{"compound": "GdLiS2", "space_group": "R-3m", "method": "HSE06", "theoretical bandgap energy [eV]": 2.8}
{"compound": "hafnium silicate", "space_group": "I41/amd", "system": "P(Si)–N(O)", "method": "HSE06", "remark": "N_O–P_Si(+5) may not be converged", "(5+/2+) level relative to the valence band maximum [eV]": 0.82, "(5+/2+) level's depth below the conduction band minimum [eV]": 6.42}
{"compound": "Sn2Pt9Cr", "space_group": "P4/mmm", "method": "r²SCAN", "asymmetry parameter of the electric field gradient at Cr": 0.00, "electric field gradient V_zz at Sn [×10²¹ V/m²]": 0.86, "asymmetry parameter of the electric field gradient at Sn": 0.00}
{"compound": "RbKH2Cl4", "space_group": "I422", "method": "r²SCAN", "density-of-states mass of conduction electrons [m_0]": 0.44, "N_C (300 K) [cm⁻³]": 7.2e+18, "energy separation to the next conduction band [eV]": 1.28, "m_h [m_0]": 1.9, "effective hole mass for density of states calculations [m_0]": 9.5, "effective density of states in the valence band at 300 K [cm⁻³]": 7.4e+20}
{"compound": "AlGa2Mn5", "space_group": "I4/mmm", "method": "r²SCAN", "absolute value of eQV_zz/h at the aluminum nucleus [MHz]": 2.73, "highest NQR transition frequency for Al [MHz]": 0.818}
{"compound": "BeNa2SiO4", "space_group": "P21/c", "system": "Li(Be), growth conditions most conducive to defect formation", "method": "r²SCAN with HSE06 band edges", "remark": "further charges may be stable", "E_form (E_F at midgap) [eV]": -0.06}
{"compound": "Zn5Rh5Y2", "space_group": "Pmmm", "method": "r²SCAN", "atomic volume [Å³ per atom]": 16}
{"compound": "melt-quenched amorphous 70.8ZnO·12.4Al2O3·11.2WO3·5.6MgO", "method": "r²SCAN+rVV10", "remark": "a learned potential made the glass", "ρ [g/cm³]": 5.237, "E-modulus [GPa]": 93.301, "mean number of nearest neighbours around a cation": 4.420, "average distance between bonded atoms [Å]": 1.932, "energy of formation [eV/atom]": -2.132}
{"compound": "yttrium hexaboride", "space_group": "Pm-3m", "method": "HSE06+D3", "T_D [K]": 744, "observed": "Debye temperature 706 K (CaB6-type cubic, single crystal, calorimetric, low-temperature specific heat)"}
{"compound": "C20H10La2O18", "space_group": "P-1", "method": "r²SCAN+SOC", "SOC-corrected r2SCAN band gap [eV]": 2.84}
{"compound": "A15 Ta3Ge", "method": "r²SCAN", "ε_1 at 633 nm": 4.1, "imaginary dielectric function ε_2(633 nm)": 30}
{"compound": "Zn2MgCuS4", "space_group": "I-42m", "method": "r²SCAN", "R(450 nm) [%]": 14, "R(550 nm) [%]": 11, "R(633 nm) [%]": 9, "R(650 nm) [%]": 8}
{"compound": "dysprosium chromate", "space_group": "I4122", "method": "r²SCAN+U", "remark": "without LO-TO splitting", "highest phonon wavenumber at q = 0 (without LO–TO splitting) [1/cm]": 900}
{"compound": "YGdO2F2", "space_group": "C2/m", "method": "r²SCAN", "atomic volume [Å³ per atom]": 13}
{"compound": "FrAsH", "space_group": "C2/m", "method": "r²SCAN+rVV10", "density-of-states mass of conduction electrons [m_0]": 0.52, "N_C (300 K) [cm⁻³]": 9.5e+18, "energy separation to the next conduction band [eV]": 0.74, "m_h [m_0]": 0.65, "effective hole mass for density of states calculations [m_0]": 0.78, "effective density of states in the valence band at 300 K [cm⁻³]": 1.7e+19}
{"compound": "BiCaNaCl6", "space_group": "P-31c", "method": "r²SCAN+rVV10", "energy above the convex hull [meV/atom]": 8, "cohesive energy [eV/atom]": 3.48, "mass density [g/cm³]": 3.22, "ΔE_f with SOC [eV/atom]": -1.903}